First-principles data

According to r²SCAN, anhydrite-type NaClO$_{4}$ has a nearest neighbours (Cl–O) of 1.45 Å and a nearest neighbours (Na–O) of 2.37 Å. According to r2SCAN+D3(BJ)-ATM, C10Br8N2 in P21/c has a calculated band gap of 2.5 eV. At the PET-MAD-S 1.6+D3(BJ) (machine-learned potential) level, K$_{2}$S$_{2}$O$_{5}$ in #11 (-2.25% biaxial strain in the (001) plane, other dimensions held) shows a lowest optical phonon at the zone centre (negative if imaginary) of 53.34 cm⁻¹. According to r²SCAN, InAg$_{5}$Mg$_{4}$ in #123 has a mean Bader basin volume (Mg) of 6.3 Å³, a mean Bader basin volume (Ag) of 27.7 Å³ and a mean Bader basin volume (In) of 20.7 Å³. At the r²SCAN level, 5H polytype of IrBaO$_{3}$ shows a net moment of 0.2 μB/atom. In experiments on IrBaO3 (9R, C2/m), the saturation moment per atom is 0.006 μB (single crystal, weak ferromagnetism, approximate, below Tc). At the HISS level, a two-dimensional crystal of TeAsCl in #156 (1 layer) (remark: doubtful) shows a surface ionization energy of 6.0 eV. According to r2SCAN+rVV10, Pb5S2I6 in C2/m has an elastic constant (C11) of 29.1 GPa, an elastic constant (C12) of 16.2 GPa, an elastic constant (C13) of 14.6 GPa, an elastic constant (C22) of 40.4 GPa, an elastic constant (C23) of 17.4 GPa and an elastic constant (C33) of 34.7 GPa. At the GGA-PBEsol level, the (11-20) surface plane of RbNiInCl6 in P312 (6.3-Å-thick slab) shows a calculated band gap of 0.8 eV. According to r²SCAN, SrBaGe$_{3}$ in #65 has a states at the Fermi level of 0.23 per eV per atom. According to r²SCAN, Sn$_{2}$Nd$_{2}$O$_{7}$ in #227 has a mean phonon frequency (Nd) of 133 cm-1, a mean phonon frequency (Sn) of 215 cm-1 and a mean phonon frequency (O) of 428 cm-1. According to HSE06 + spin-orbit coupling, positive charge carriers (holes) in InAg$_{5}$F$_{8}$ in #12 (remark: The holes are so heavy that they may hop rather than move in bands, which the calculation assumes) has a Seebeck coefficient at 900 K (doping 1e+18 per cm³) of 861 μV/K, a Seebeck coefficient at 900 K (doping 1e+19 per cm³) of 662 μV/K, a Seebeck coefficient at 900 K (doping 1e+20 per cm³) of 464 μV/K and a Seebeck coefficient at 900 K (doping 1e+21 per cm³) of 268 μV/K. According to GGA-PBEsol, a film with its surfaces parallel to the (001) planes of GaInZn (about 12 Å thick (on the ordered crystal's own axes), with Pb for the outermost Ga) has a density of states within about 0.2 eV of the Fermi level of 0.392 states/eV per atom. At the r2SCAN+rVV10 with HSE06 band edges level, scandium tantalate (110) with a lithium chloride (100) overlayer shows a valence offset (film less substrate) of 0.411 eV and a conduction offset (film less substrate) of 2.51 eV. At the r2SCAN+U+rVV10 level, TiTlCs$_{2}$Cl$_{6}$ in #2 shows an other spins edge below the valence band top of 1.10 eV and an other spins edge above the conduction band bottom of 0.64 eV. According to r2SCAN with HSE06 band edges, the $\mathrm{Bi_{Ti}}$ defect in Ti$_{4}$Bi$_{2}$O$_{11}$ in #15 (site 8f at 0.15 0.26 0.02, in the growth that favours it most) has a formation energy with Fermi level in mid gap of 1.88 eV. At the r²SCAN level, Au$_{2}$VNb$_{2}$ in #139 shows a shear modulus of 41.2 GPa, a Young's modulus of 115 GPa, a Poisson ratio of 0.40, a density of 12.5 g/cm³, a hydrostatic bulk modulus of 189 GPa and a universal anisotropy index of 0.95. According to MACE-MPA-0 (machine-learned potential), a VNb$_{2}$HfC$_{4}$(100) slab in #139 (6.6 Å film) has a surface energy of 1.7 J/m2. According to r²SCAN, Sc2Rh3Ga2 in C2/m has a mean interband ε2 from 800 to 2500 nm of 29. At the r²SCAN level, GeNb3S6 in P63/mcm shows a shear modulus of 50.0 GPa, a Young's modulus of 121 GPa, a Poisson ratio of 0.21, a density of 4.56 g/cm³, a hydrostatic bulk modulus of 65.1 GPa and a universal anisotropy index of 0.64. When GeNb3S6 (2H-NbS2 superstructure, hexagonal) is measured, the density is 4.64 g/cm³ (calculated from lattice parameters, X-ray). At the r2SCAN+U level, Ta$_{2}$MnCa$_{2}$O$_{8}$ in #15 (at 300 K) shows a lattice thermal conductivity within one 100 nm grain (a) of 1.6 W/(m K), a lattice thermal conductivity within one 100 nm grain (b) of 1.5 W/(m K) and a lattice thermal conductivity within one 100 nm grain (c) of 2.4 W/(m K). At the r²SCAN level, AgCoCaGe in #129 shows a bulk modulus of 60 GPa. At the r2SCAN+U level, Ce2AcUO8 in Pmmm shows an energy above hull of 49 meV/atom and a density of 8.55 g/cm³. At the WC level, Pt$_{2}$ScGe in #63 shows a density of states within about 0.2 eV of the Fermi level of 0.284 states/eV per atom. At the HSE level, an InNi$_{2}$Co$_{2}$Sb(11$\bar{2}$0) slab in #187 (4.2 Å film) (remark: not the ground state) shows a net moment of 1.0 μB/atom. At the r²SCAN level, IrMg$_{4}$ in #87 shows a nearest neighbours (Mg–Mg) of 2.81 Å and a nearest neighbours (Mg–Ir) of 2.86 Å. At the LDA level, L10 FeNi in #123 (-1.5% uniaxial strain along [100]) shows a net moment of 1.4 μB/atom. When unstrained FeNi (alloy, Fm-3m) is measured, the saturation moment per atom is 1.64 μB (magnetic induction). At the r2SCAN+rVV10 level, Cs3Na3CdBr8 in R-3m shows a mean Bader charge (Cs) of 0.83 e, a mean Bader charge (Na) of 0.88 e, a mean Bader charge (Cd) of 1.10 e and a mean Bader charge (Br) of -0.78 e. At the r2SCAN+U level, a random solid solution of Ir$_{0.5}$Mo$_{0.5}$O$_{2}$ in #136 shows a mixing energy of 13.9 meV/atom, an interaction parameter of 0.167 eV per shared site, a net spin moment of 0.27 μB/atom, a density of 8.80 g/cm³ and a volume above Vegard's law of -0.1 %. At the r²SCAN level, Zn$_{4}$ScGd in #191 shows a unscreened plasma energy of free electrons of 4.32 eV, a least unscreened plasma energy over polarisations of 3.92 eV, a lowest plasmon of 13.51 eV, a plasmonic quality −ε1/ε2 at 633 nm of 0.44, a sunlight absorbed by an opaque piece of 42 % and a daylight through a 10 nm film of 38 %. At the r2SCAN+U level, Cr$_{3}$O$_{5}$ in #15 shows an elastic constant (C46) of 6.2 GPa. At the r²SCAN level, RuW2Se4 in P-1 shows an energy above hull of 0.0 meV/atom, a cohesive energy of 5.17 eV/atom, a density of 8.56 g/cm³ and a formation energy with spin-orbit coupling of -0.528 eV/atom. At the r²SCAN level, GaZr$_{3}$ in #223 shows a field gradient Vzz (Zr) of 12.0 ×10²¹ V/m², a field gradient's asymmetry (Zr) of 0.00, a quadrupole coupling size (Zr) of 51.2 MHz, a highest NQR line (Zr) of 15.4 MHz and a field gradient Vzz (Ga) of 0.00 ×10²¹ V/m².